Task: estimate the r²SCAN result for AuIrS2 in R-3m.
Answer: atomic volume 19.2 Å^3/atom

Task: estimate the r²SCAN result for PtRhVTa in No. 47.
Answer: atomic volume 14.9 Å^3/atom

When BiInO3 (Pna21) is measured, the volume is 13.99 Å³/atom (diffraction).
Task: estimate the GGA-PBEsol result for BiInO3 in No. 148.
Answer: atomic volume 14.4 Å^3/atom

Q: What does PET-OMat-S (machine-learned potential) give for Ti2Si3C5 in No. 44?
A: The atomic volume is 11.6 Å^3/atom.

Task: estimate the r²SCAN result for ZnCu2Se3 in No. 9.
Answer: atomic volume 21.0 Å^3/atom

Q: What does r²SCAN give for PaCF in R-3m?
A: The atomic volume is 14.7 Å^3/atom.

Task: estimate the r²SCAN+rVV10 result for CdCuSbSe3 in No. 198.
Answer: atomic volume 27.9 Å^3/atom

Q: What does HSE give for PbAg2SrS4 in No. 121 (ε_[100] = -1.5%, uniaxial) (remark: doubtful: the cells may differ in a second way, such as a distortion that only some of them made, so their differences needn't come from the stated change)?
A: The atomic volume is 23.7 Å^3/atom.

When CdTiO3 (Pna21) is measured, the volume is 11.03 Å³/atom (diffraction).
Q: What does r²SCAN give for ferroelectric perovskite cadmium titanium oxide in No. 33?
A: The atomic volume is 11.0 Å^3/atom.

Task: estimate the r²SCAN result for Cu18Sr17NaP18 in No. 164.
Answer: atomic volume 20.6 Å^3/atom

Q: What does r²SCAN give for CaPd2Sn3 in C2/m?
A: The atomic volume is 22.7 Å^3/atom.

Task: estimate the r²SCAN result for Mo2TaC2 in No. 36.
Answer: atomic volume 11.9 Å^3/atom

In experiments on InAs (F-43m), the volume is 27.79 Å³/atom (diffraction).
Task: estimate the HSEsol result for zincblende indium(III) arsenide.
Answer: atomic volume 27.6 Å^3/atom

Task: estimate the r²SCAN result for InRhSc2 in No. 123.
Answer: atomic volume 19.6 Å^3/atom

When RbSb (P212121) is measured, the volume is 42.17 Å³/atom (diffraction).
Q: What does vdW-DF3-opt2 give for RbSb in No. 19?
A: The atomic volume is 41.7 Å^3/atom.

Task: estimate the r²SCAN result for Tb12P3Se10 in P-1.
Answer: atomic volume 24.6 Å^3/atom

Task: estimate the HSE result for Bi2NiO6 in P42/mnm.
Answer: atomic volume 12.4 Å^3/atom

Measurements on ZrBeLi6F12 (I41/amd) find a volume of 10.05 Å³/atom (diffraction).
Task: estimate the r²SCAN result for ZrBeLi6F12 in No. 141.
Answer: atomic volume 9.8 Å^3/atom

Task: estimate the LDA result for Zn3CdSeTe3 in No. 38 ((010) biaxial strain, ε = +1%).
Answer: atomic volume 27.7 Å^3/atom

Task: estimate the GGA-PBEsol result for Zn2PdHf in No. 216.
Answer: atomic volume 15.5 Å^3/atom

Task: estimate the r²SCAN result for SnMgP2 in No. 33.
Answer: atomic volume 25.1 Å^3/atom

Task: estimate the r²SCAN result for Pt4Mg4La3 in No. 71.
Answer: atomic volume 22.5 Å^3/atom

Q: What does r²SCAN give for YRh2Zn3 in Cmcm?
A: The atomic volume is 16.9 Å^3/atom.

Q: What does PET-MAD-S 1.6 (machine-learned potential) give for Ga2Se3S2 in No. 8?
A: The atomic volume is 24.0 Å^3/atom.